monoclinic MnSnSe₃ (space group P2₁/m) was studied in r²SCAN+rVV10, where its field gradient Vzz (Mn) equals -0.94 ×10²¹ V/m², its field gradient's asymmetry (Mn) equals 0.36, its quadrupole coupling size (Mn) equals 7.52 MHz, its highest NQR line (Mn) equals 2.20 MHz, its field gradient Vzz (Sn) equals -3.58 ×10²¹ V/m² and its field gradient's asymmetry (Sn) equals 0.89.

Within r²SCAN+SOC, monoclinic PdSnSe₄ (space group C2/m) (remark: The undoped crystal's own electrons and holes change the coefficient by 10 μV/K or more up to 10¹⁹ per cm³ at 300 K, up to 10¹⁹ at 600 K and up to 10²⁰ at 900 K, and the second set's often at heavier doping and lower temperature too. Those values, of which some even have their sign reversed, hang on the gap, and on giving electrons and holes the same relaxation time. r2SCAN usually makes a gap too narrow. HSE06 gives these bands a gap of 0.32 eV) is found to have a undoped carriers of each sign (300 K) of 2.5e+18 per cm³, a undoped carriers of each sign (600 K) of 2e+19 per cm³ and a undoped carriers of each sign (900 K) of 5.7e+19 per cm³.

Measurements on Ba3AlP3 (Cmce) find a volume of 30.23 Å³/atom (200 K, diffraction). Within r²SCAN+rVV10, orthorhombic Ba₃AlP₃ (space group Cmce) is found to have a volume of 30.2 Å³ per atom.

Within r²SCAN, cubic MgB₁₂ (space group Fm-3m) is found to have a volume of 7.9 Å³ per atom.

rhombohedral BaNb₂O₃(PO₄)₂ (space group R-3c) (temp. 300 K) was studied in r²SCAN, where its median free path (heat carriers) equals 3.8 nm, its median speed (heat carriers) equals 2.1 km/s and its median lifetime (heat carriers) equals 1.9 ps.

Within r²SCAN with HSE06 band edges, Ti on Ta's site in Li5TaO5 (space group C2/m) is found to have an emission width at 300 K (electron capture at charge 0) of 0.78 eV.

Within r²SCAN+U, trigonal NaZnCrF₆ (space group P-31c) is found to have a field gradient Vzz (Na) of -0.063 ×10²¹ V/m², a field gradient's asymmetry (Na) of 0.00, a quadrupole coupling size (Na) of 0.158 MHz, a highest NQR line (Na) of 0.079 MHz, a field gradient Vzz (Zn) of 2.24 ×10²¹ V/m² and a field gradient's asymmetry (Zn) of 0.00.

monoclinic Ba(VO)₂(HSeO₃)₂(SeO₃)₂ (space group P2₁/c) was studied in r²SCAN+U, where its energy above hull equals 0.0 meV/atom and its density equals 4.27 g/cm³.

Within PBEsol, chalcopyrite ZnGeSb₂ is found to have a lowest optical phonon at the zone centre (negative if imaginary) of 47.61 cm⁻¹.

RuPt2Sn4 (space group R-3m) was studied in r²SCAN, where its states at the Fermi level equals 0.42 per eV per atom.

Fm-3m Co(100) with a Pm-3m YPt₃(100) overlayer was studied in r²SCAN+rVV10, where its work of separation equals 4.23 J/m², its shortest distance across equals 2.53 Å and its contact potential equals 0.62 eV.

C-site Cl neighboring an interstitial N atom in 4H-SiC was studied in HSE06 (remark: Cl_C–N_i(+2) is lower with its parts further apart; shallow levels aren't counted), where its highest stable charge equals 2 e.

In4S4TeSe (space group Imm2) was studied in LDA, where its energy of mixing from In2S2Te and In2S2Se in the I41md structure equals 0.959 meV/atom and its highest zone-centre vibration of the computed cell equals 346.7 cm⁻¹.

triclinic C₁₈H₂₂CuN₄O₈S₂ (space group P-1) was studied in r²SCAN+rVV10, where its quadrupole coupling size (S) equals 1.31 MHz and its highest NQR line (S) equals 0.662 MHz.

Within r²SCAN, monoclinic La₂UPuN₆ (space group P2₁/c) is found to have a calculated least direct gap of 0.88 eV and a calculated band gap with spin-orbit coupling of 0.55 eV.

Within r²SCAN, tetragonal LuCuOS (space group P4/nmm) is found to have an electron density of states mass of 0.32 m_e, an effective density of conduction states at 300 K of 4.4e+18 per cm³, a distance to the next conduction band of 0.64 eV, a hole mass of 1.2 m_e, a hole density of states mass of 3.2 m_e and an effective density of valence states at 300 K of 1.4e+20 per cm³.

Within PBEsol+DMFT, CoAg3Au3In5 (space group P3m1) is found to have a calculated band gap of 0.00 eV.

Within rVV10, a neutral Ge antisite on the S site (site 5 of 7) in monoclinic GeBi₄S₇ (space group Cm) (36-atom supercell, elemental reference states) is found to have a formation energy of 2.42 eV.

cubic Ti₃Sn (space group Pm-3n) was studied in r²SCAN, where its volume equals 18.3 Å³ per atom.

Rb2In2As2O (space group C2/m) was studied in r²SCAN+rVV10, where its formation energy equals -0.93 eV per atom.

Within HSE06, the (100) surface of WCrB (space group Immm) (6.1 Å film) (remark: doubtful: it includes the strain energy of another functional's geometry) is found to have a surface energy of 4.36 J/m².

MgCd2Sn2Se5 (space group R-3m) was studied in SevenNet-l3i5 (machine-learned potential), where its shear modulus (Hill average) equals 22.57 GPa, its Young's modulus (Hill average) equals 59.77 GPa, its elastic constant C11 equals 84.34 GPa, its elastic constant C12 equals 41.03 GPa, its elastic constant C13 equals 43.53 GPa and its elastic constant C33 equals 84.82 GPa.

tetragonal ScV₂Ga₄ (space group I4/mmm) was studied in r²SCAN, where its density of states within about 0.2 eV of the Fermi level equals 0.461 states/eV per atom, its shear modulus (Hill average) equals 88.96 GPa, its Young's modulus (Hill average) equals 217.8 GPa, its elastic constant C11 equals 228.4 GPa, its elastic constant C12 equals 113.9 GPa and its elastic constant C13 equals 61.31 GPa.

Conduction-band electrons in tetragonal NH₄GaF₄ (space group I4/mcm) was studied in HSE06+SOC, where its Seebeck coefficient at 900 K (doping 1e+18 per cm³) equals -552 μV/K, its Seebeck coefficient at 900 K (doping 1e+19 per cm³) equals -355 μV/K and its Seebeck coefficient at 900 K (doping 1e+20 per cm³) equals -170 μV/K.

Within r²SCAN, hexagonal GdPtAs (space group P6₃/mmc) is found to have a magnetisation of 1.34 T and a spin polarisation at Fermi level of 34 %.

Within HSE03, Mn2FePb (space group F-43m) (remark: not the ground state) is found to have a lowest optical phonon at the zone centre (negative if imaginary) of 94.36 cm⁻¹.

tetragonal Rb₂NaFeOF₅ (space group I4mm) was studied in r²SCAN+U, where its distance to the next valence band of its spin equals 0.00 eV.

Within PBEsol, orthorhombic Mn₂Fe₄CoNi₅ (space group Pmm2) (uniaxially strained by +1% along [010]) is found to have a lattice constant a of 2.440 Å, a lattice constant b of 3.551 Å, a lattice constant c of 14.68 Å, a density of 8.952 g/cm³, a mean distance to the nearest neighbour of 2.420 Å and a shortest distance from Co to its first shell of neighbours of 2.388 Å.

Within r²SCAN, trigonal AlZrNbO₆ (space group P321) is found to have a density of 5.23 g/cm³, an energy above competing phases of 43 meV/atom and a cohesive energy of 6.91 eV/atom.

monoclinic Y₂In₂Se₅S (space group Cm) was studied in rVV10 (remark: without LO-TO splitting), where its highest zone-center phonon equals 262 cm⁻¹.

Ti2FeCo (space group Fm-3m) was studied in r²SCAN (remark: metallic, and in good metals electrons carry most of the heat), where its bulk over shear modulus equals 1.70, its longitudinal sound speed equals 6.38 km/s, its transverse sound speed equals 3.66 km/s, its mean sound speed equals 4.07 km/s, its Debye temperature equals 512 K and its minimum lattice thermal conductivity equals 1.4 W/(m K).

Nb2W3Mo2 (space group R-3m) was studied in PBEsol+SOC, where its superconducting temperature at other mu star (0.10) equals 0.00 K and its superconducting temperature at other mu star (0.16) equals 0.00 K.